D022 Al3Nb, +2% strain applied along the [110] axis by DFT-r2SCAN → lowest optical phonon frequency at Γ (imaginary shown as negative) 172.0 cm^-1
HgAgLiO2 (Cc) by DFT-r2SCAN → ρ 7.39 g cm⁻³, cohesive energy per atom 2.91 eV per atom
C (Fd-3m), at 6 GPa by PET-OMAD-S (machine-learned potential) (remark: without LO-TO splitting) → ω_max(Γ) 1291 cm^-1 [experimental value: C (diamond, Fd-3m) at ambient pressure: highest zone-centre phonon 1332 cm⁻¹ (single crystal, T2g, Raman)]
CrN2H6F3 (C2/m) by r2SCAN+rVV10 → volume per atom 8.1 Å3/atom
VTaN2 (P-6m2) by MACE-MPA-0 (machine-learned potential) → volume per atom 9.9 Å3/atom
body-centered cubic Nb by DFT-PBEsol → density of states within about 0.2 eV of the Fermi energy 1.467 states/eV per atom, mean Fermi velocity ⟨v_F⟩ 5.771 10⁵ m/s
MgMnC2O6 (R-3) by r2SCAN+U → net spin moment 0.00 μB per atom
TmMn6Sn6 (P6/mmm) by DFT-r2SCAN (remark: 4f moments left out) → net spin moment 0.00 μB per atom
monoclinic KO3Cl by DFT-r2SCAN → volume per atom 16.9 Å3/atom [experimental value: volume 17.05 Å³/atom (diffraction)]
GeSSe (P3m1), sheet, 1 layer by PET-OMat-S+D3(BJ) (machine-learned potential) → cleavage energy E_cl 0.33 J/m^2
Co2VTa2Si3 (Cmc21) by DFT-PBE → E_form -0.61 eV per atom
TcTiLaKO6 (P1) by DFT-r2SCAN → maximum magnetic moment on an individual atom 1.53 Bohr magnetons, net magnetization 0.00 T, energy of the lowest non-ferromagnetic order relative to the ferromagnetic state -95 meV per magnetic atom
galena (PbS) (Fm-3m), +3% (111) biaxial strain, out-of-plane dimension fixed by DFT-r2SCAN → mean distance to the closest neighbouring atom 3.047 angstrom, minimum first-shell distance around S 3.047 angstrom, maximum first-shell bond length around sulfur 3.047 angstrom
VCrB3 (Cmcm) by DFT-PBE → ρ 5.59 g cm⁻³, cohesive energy per atom 6.31 eV per atom, D(E_F) 0.53 per eV per atom
WNbRbO6 (Imma) by r2SCAN+rVV10 → volume per atom 15.3 Å3/atom
In2Se3 (Cm) by DFT-r2SCAN → ρ 4.50 g cm⁻³, E_hull (compound itself excluded from the hull) 21 meV/atom, cohesive energy per atom 3.15 eV per atom [experimental value: In2Se3 (P63/mmc): density 5.67 g/cm³; In2Se3 (phase not stated): cohesive energy 3.05 eV per atom (heats of formation)]
α-PtO2 (P-3m1), sheet, 1 layer by PET-OMat-S+D3(BJ) (machine-learned potential) → cleavage energy E_cl 0.45 J/m^2
tetragonal YOCl (P4/nmm) by rev-vdW-DF2 → ρ 4.64 g cm⁻³, E_hull (compound itself excluded from the hull) -102 meV/atom
CaNH (Pnma) by DFT-r2SCAN → E_form -0.90 eV per atom
CaF2-type CoSi2 by DFT (LDA) → density of states within about 0.4 eV of the Fermi energy 0.351 states/eV per atom
MnNa2S2 (Ibam) by DFT-r2SCAN → volume per atom 21.1 Å3/atom
MgFrF3 (Pm-3m) by DFT-HSE06 → computed minimum direct band gap 7.93 eV
WTiS2Se2 (P3m1), at 3 GPa by GFN1-xTB (tight binding) → computed bandgap energy 0.00 eV
AlPO4 (I-4) by SCAN → E_form -2.96 eV per atom [experimental value: AlPO4 (hexagonal, P3121): formation enthalpy -1734 kJ/mol, or -2.995 eV/atom (298.15 K)]
Al2YInN4 (I-4) by DFT-PBEsol (remark: doubtful) → direction-averaged hole mass m_h (harmonic mean) 1.374 m_e
Ba3AsI3 perovskite by DFT-HSE06 → computed bandgap energy 1.40 eV
MoSeTe (P-3m1), sheet, 3 layers by PET-OMAD-S+D3(BJ) (machine-learned potential) → cleavage energy E_cl 0.98 J/m^2
Ru2NbTi (P4/mmm) by DFT-r2SCAN → volume per atom 15.0 Å3/atom
TiMnLiI6 (P312), double counting: following, kelvin: 600 by PBEsol+DMFT at 600 K, paramagnetic → computed energy gap of the paramagnetic state from dynamical mean-field theory 0.3 eV, max. long-lived local moment m_z (DMFT, PM phase) 4.8 Bohr magnetons, largest single-axis instantaneous local moment from dynamical mean-field theory 4.85 Bohr magnetons
Tl4SrV2O8 (C2) by r2SCAN+rVV10 → computed bandgap energy 2.81 eV
PtRu2 (P-3m1) by rev-vdW-DF2 → resistivity–mean free path product in the basal plane 3.897 10⁻¹⁶ Ω m², product of resistivity and electron mean free path along the c direction 8.170 10⁻¹⁶ Ω m²
CsZnCl3 (Pm-3m) by PBEsol+D3 → electron effective mass m* 0.21 m_e